Crystal & Symmetry & System & Method & Remark & Result & experiment \\
\hline
Sc$_{6}$ZnSb$_{2}$ & P$\bar{6}$2m, no. 189 & - & r2SCAN & - & single-crystal elastic constant C11 136 GPa; single-crystal elastic constant C12 47.3 GPa; single-crystal elastic constant C13 49.4 GPa; single-crystal elastic constant C33 96.7 GPa; single-crystal elastic constant C44 48.0 GPa & - \\
Ca$_{3}$Ga$_{3}$Al$_{2}$(001) slab & Cmcm, no. 63 & top layer Ca, then Al & r2SCAN & - & work function 2.80 eV & - \\
YCuHfS$_{4}$ & Imma, no. 74 & - & r2SCAN & - & minimum optical phonon frequency ω$_{min}$ at the Γ point (imaginary modes negative) 52.92 cm^-1; average κ$_{L}$ at 300 K 2.496 W/m·K; average lattice thermal conductivity of the isotopically pure crystal at 300 K 2.501 W/m·K & - \\
Bi$_{3}$Se$_{4}$(0001) (R$\bar{3}$m)/BeO(10$\bar{1}$0) (P6$_{3}$mc) interface & - & - & r2SCAN+rVV10 & this method failed a lab check: work of separation & work of separation 0.29 J m⁻² & - \\
Dy2S3 & Pnma & - & r2SCAN & without LO-TO splitting & maximum zone-center phonon frequency (no LO-TO splitting) 345 cm^-1 & - \\
LiMg$_{2}$AlS$_{4}$ & Pmn2$_{1}$, no. 31 & - & r2SCAN & - & hull distance 11 meV atom⁻¹; cohesive energy 4.12 eV atom⁻¹; crystallographic density D$_{x}$ 2.05 g/cm³ & - \\
SrCuMgF6 & P-31c & - & r2SCAN & - & hull distance 49 meV atom⁻¹; cohesive energy 4.67 eV atom⁻¹; crystallographic density D$_{x}$ 3.86 g/cm³ & - \\
PrFe$_{2}$Ge$_{2}$ & I4/mmm, no. 139 & - & r2SCAN & - & total moment (4f moments not included) 5.39 μB per formula unit; μ₀M (excl. 4f moments) 0.71 T; P(E$_{F}$) in % without 4f magnetic moments -35 & - \\
Y$_{3}$NbO$_{7}$ & Pnma, no. 62 & - & PBEsol & - & crystallographic density D$_{x}$ 5.477 g/cm³; mean NN distance 2.082 angstrom; lattice parameter a 7.346 angstrom; b 10.47 angstrom; c 7.435 angstrom; Y-site bond distance averaged over the first neighbor shell 2.327 angstrom & - \\
SrNiSn2 & R-3m & - & r2SCAN & - & absolute value of the nuclear quadrupole coupling constant of nickel 4.47 MHz; frequency of the uppermost Ni NQR line 2.23 MHz; tin electric field gradient (V$_{zz}$) 0.87 ×10²¹ V/m²; quadrupole asymmetry parameter for tin 0.00 & - \\
RbPbRhF$_{6}$ & Imma, no. 74 & - & r2SCAN shifted to the HSE06 gap & - & absorption threshold for vertical transitions at α = 1 μm⁻¹ 3.19 eV; calculated absorption edge offset above E$_{g}$ 0.24 eV; absorption threshold for vertical transitions at α = 10 μm⁻¹ 6.36 eV; absorption coefficient at 589 nm from direct transitions 0.00 per μm; photovoltaic efficiency limit of a 0.5 μm film from direct optical transitions 2.6 % & - \\
Pd$_{2}$RhSb & P4/mmm, no. 123 & 121Sb Mössbauer spectrum & r2SCAN & - & δ(Sb) relative to InSb 1.08 mm/s; antimony nuclear quadrupole coupling e²Qq -3.12 mm/s; antimony electric field gradient (V$_{zz}$) 7.12 ×10²¹ V/m²; quadrupole asymmetry parameter for antimony 0.00 & - \\
SnSe$_{2}$ & R$\bar{3}$m, no. 166 & - & HSE06 + spin-orbit coupling & - & intrinsic carrier concentration n$_{i}$ at T = 600 K 2.1e+16 per cm³; intrinsic carrier concentration n$_{i}$ at T = 900 K 8.4e+17 per cm³ & - \\
Fm-3m YB12(111) on P63/mmc SrIn2P2(0001) & - & - & r2SCAN+rVV10 & - & minimum distance across the interface d$_{min}$ 2.28 angstrom & - \\
LaCuZn & P$\bar{6}$m2, no. 187 & - & r2SCAN & - & unscreened Drude plasma energy 4.76 eV; lowest unscreened intraband plasma energy over electric-field directions 3.88 eV; lowest plasmon frequency 12.00 eV; plasmonic quality factor −ε$_{1}$/ε$_{2}$ at 633 nm 1.2; solar absorptance α$_{s}$ (opaque) 30 %; visible light transmission (VLT) through a 10 nm film 40 % & - \\
SrCaP2 & P-62m & electrons & r2SCAN + spin-orbit coupling & The undoped crystal's own electrons and holes change the coefficient by 10 μV/K or more up to 10¹⁹ per cm³ at 900 K, and the second set's often at heavier doping and lower temperature too. Those values hang on the gap, and on giving electrons and holes the same relaxation time. r2SCAN usually makes a gap too narrow. HSE06 gives these bands a gap of 1.11 eV & max. power factor/τ (T = 300 K) 34 ×10¹⁰ W/(m K² s); max. power factor/τ (T = 600 K) 69 ×10¹⁰ W/(m K² s); max. power factor/τ (T = 900 K) 98 ×10¹⁰ W/(m K² s) & - \\
La$_{2}$Ta$_{2}$O$_{7}$Cl$_{2}$ & P4$_{2}$/m, no. 84 & - & PBEsol & - & K$_{0}$ 73 GPa & - \\
Cd$_{2}$SnGeAs$_{4}$ & I$\bar{4}$, no. 82 & electron carriers & HSE06 + spin-orbit coupling & - & Seebeck coefficient S at T = 900 K and doping concentration 1e+18 cm⁻³ -198 uV/K; Seebeck coefficient S at T = 900 K and doping concentration 1e+19 cm⁻³ -104 uV/K & - \\
bcc W & - & - & r2SCAN & - & free-carrier plasma frequency 7.46 eV; v$_{F}$,rms 9.54 ×10⁵ m/s; interconnect figure of merit ρλ 8.98 ×10⁻¹⁶ Ω m² & plasma energy 7 eV (infrared surface-wave interferometry); W (Im-3m): product of resistivity and mean free path 10.1 10⁻¹⁶ Ω m² (film, by Fuchs' model, Fuchs-Sondheimer fit of resistivity against thickness) \\
NiTi$_{3}$V$_{2}$(PO$_{4}$)$_{6}$ & R3, no. 146 & - & r2SCAN+U & - & rms vibrational amplitude of nickel along a single axis at T = 298 K 0.070 angstrom; rms vibrational amplitude of titanium along a single axis at T = 298 K 0.063 angstrom; rms vibrational amplitude of vanadium along a single axis at T = 298 K 0.070 angstrom; rms vibrational amplitude of phosphorus along a single axis at T = 298 K 0.063 angstrom; rms vibrational amplitude of oxygen along a single axis at T = 298 K 0.093 angstrom & - \\
CaF2 & Fm-3m & Na on Ca's site & DD-RSH-CAM & further charges may be stable & transition level ε(2+/1+) measured from the VBM 2.93 eV; transition level ε(2+/1+) measured down from the CBM 10.41 eV; transition level ε(1+/0) measured from the VBM 2.97 eV; transition level ε(1+/0) measured down from the CBM 10.37 eV; transition level ε(0/1-) measured from the VBM 3.85 eV; transition level ε(0/1-) measured down from the CBM 9.49 eV & - \\
Tl$_{4}$MgI$_{6}$ & Im$\bar{3}$m, no. 229 & - & r2SCAN+rVV10 & - & crystallographic density D$_{x}$ 5.63 g/cm³; energy above the convex hull of competing phases 87 meV atom⁻¹; cohesive energy 2.59 eV atom⁻¹ & - \\
TiPdPtIn & F-43m & - & r2SCAN & - & unscreened Drude plasma energy 3.93 eV; lowest plasmon frequency 12.64 eV; solar absorptance α$_{s}$ (opaque) 47 %; visible light transmission (VLT) through a 10 nm film 31 %; mean interband ε″ (800–2500 nm) 34 & - \\
infinite-layer SrCuO2 & P4/mmm & - & r2SCAN & - & modulus of rigidity (G) 74.1 GPa; E-modulus 185 GPa; Poisson's ratio ν 0.25; crystallographic density D$_{x}$ 5.78 g/cm³; bulk modulus of elasticity 118 GPa; A^U 0.61 & SrCuO2 (Cmcm): density 5.32 g/cm³ (single crystal, X-ray density) \\
YAgZn & C2/m & - & r2SCAN & - & Zn–Zn nearest-neighbor distance 2.52 angstrom; d$_{NN}$(Ag–Zn) 2.63 angstrom; d$_{NN}$(Y–Ag) 2.99 angstrom & - \\
Na$_{6}$CdSi$_{2}$ & C2/m, no. 12 & - & HSE06 & - & calculated minimum direct energy gap 0.36 eV; calculated E$_{g}$^SOC 0.16 eV; calculated E$_{g}$^dir (with SOC) 0.36 eV & - \\
Te(10$\bar{1}$0) (P3$_{1}$21)/LaAlO$_{3}$(11$\bar{2}$0) (R$\bar{3}$c) interface & - & - & r2SCAN+rVV10 & - & work of separation 0.38 J m⁻²; minimum distance across the interface d$_{min}$ 2.91 angstrom; interface dipole -0.16 eV & - \\
BV2 & P-3m1 & - & r2SCAN & - & V/N 11.3 Å3/atom & - \\
BZrN$_{2}$Cl & I$\bar{4}$m2, no. 119 & - & PET-MAD-S 1.6 (machine-learned potential) & - & K$_{0}$ 146 GPa & - \\
Ba$_{3}$Ga$_{10}$GeO$_{20}$ & C2/m, no. 12 & - & HSE06 & - & calculated minimum direct energy gap 4.77 eV; calculated E$_{g}$^SOC 4.71 eV & - \\
C14 Laves phase TiFe$_{2}$ & P6$_{3}$/mmc, no. 194 & isolated Si solute atom & r2SCAN & it replaces Fe; with a chemical potential of -0.18 eV for the replaced atom & enthalpy of solution from the pure element -1.58 eV & - \\
2H-MoS$_{2}$ & - & - & r2SCAN+rVV10 & - & calculated minimum direct energy gap 1.74 eV & - \\